First-principles data

InIrF$_{6}$ [C2/m, No. 12] by r2SCAN shifted to the HSE06 gap+SOC => index of refraction for b-polarized light (589 nm) 1.61, refractive index at 589 nm in a direction 37° from the a axis 1.68, refractive index at 49° from [001] at a wavelength of 589 nm 1.78
AgCuCdSiTe$_{4}$ [I$\bar{4}$, No. 82] by DFT-r2SCAN => density 5.76 g/cc, decomposition energy ΔE$_{d}$ (compound minus competing phases) 10 meV atom⁻¹, cohesive energy of the solid 2.92 eV per atom
InVO(PO4) [P-1] by r2SCAN+U => mean atomic volume 11.7 A^3/atom
Zr$_{2}$Cu [I4/mmm, No. 139] by DFT-r2SCAN => imaginary part of the interband dielectric function at 0.5 eV 55, imaginary part of the interband dielectric function at 0.75 eV 51, imaginary part of the interband dielectric function at 1 eV 40, imaginary part of the interband dielectric function at 1.25 eV 38, imaginary part of the interband dielectric function at 1.5 eV 32, imaginary part of the interband dielectric function at 2 eV 21
BeGeN2 [I-42d], +1.6% biaxial strain in the (100) plane, other dimensions held by TM => computed min. direct gap 3.244 eV; vs measured: unstrained BeGeN2 (Pmc21): band gap 4.9 eV (powder, diffuse reflectance)
C$_{10}$H$_{16}$N$_{2}$O$_{7}$ [P1, No. 1] by r2SCAN+rVV10 => density 1.49 g/cc
Cu$_{5}$Au [Amm2, No. 38] by DFT-r2SCAN => imaginary part of the interband dielectric function at 3 eV 7.5, imaginary part of the interband dielectric function at 5 eV 5.3
LaAg$_{2}$BiS$_{4}$ [P2/m, No. 10] by DFT-r2SCAN => m$_{e}$* 0.33 m_e
YScHf$_{2}$N$_{4}$ [Imma, No. 74] by DFT-r2SCAN => occupation n_2p per N atom 4.2, centre of gravity of the occupied N 2p states with respect to the Fermi energy -4.87 eV
zinc tellurite [P2$_{1}$/c, No. 14] by DFT-r2SCAN => ΔE$_{hull}$ 33 meV atom⁻¹, cohesive energy of the solid 3.75 eV per atom, density 5.49 g/cc, SOC-corrected formation energy -1.283 eV per atom; vs measured: ZnTeO3 (Pbca): density 5.31 g/cm³ (experimental, not X-ray density), formation enthalpy -1.487 eV/atom (crystalline)
ScUO$_{4}$ [P2$_{1}$/c, No. 14] by r2SCAN+U => magnitude of the U spin magnetic moment with spin-orbit coupling 0.82 Bohr magnetons
Pb$_{3}$ZrTiSnO$_{9}$ [Cm, No. 8], -0.5% biaxial strain in the (010) plane by DFT-PBEsol => hole effective mass (harmonic mean over directions) 0.677 m_e, strain energy per atom 0.586 meV atom⁻¹, half-trace of the in-plane stress tensor (compression negative) -1.078 GPa
vlodavetsite (Ca$_{2}$Al(SO$_{4}$)$_{2}$ClF$_{2}$·4H$_{2}$O), electrons by r2SCAN+SOC => Seebeck coefficient S at room temperature and doping concentration 1e+18 cm⁻³ -408 uV/K, Seebeck coefficient S at room temperature and doping concentration 1e+19 cm⁻³ -216 uV/K, Seebeck coefficient S at room temperature and doping concentration 1e+20 cm⁻³ -70 uV/K
HfTaSe$_{4}$ [P2/m, No. 10] by r2SCAN+rVV10 => L* value 68, a* 1, CIELAB b* (+ yellow, − blue) 17, chroma C* 17
BaZnCd6 [P4/mmm], +1% biaxial strain in the (110) plane by DFT-HSE06 => mean atomic volume 26.7 A^3/atom
AgPbBiF$_{6}$ [P$\bar{3}$1c, No. 163] by DFT-r2SCAN => computed band gap E$_{g}$ 3.65 eV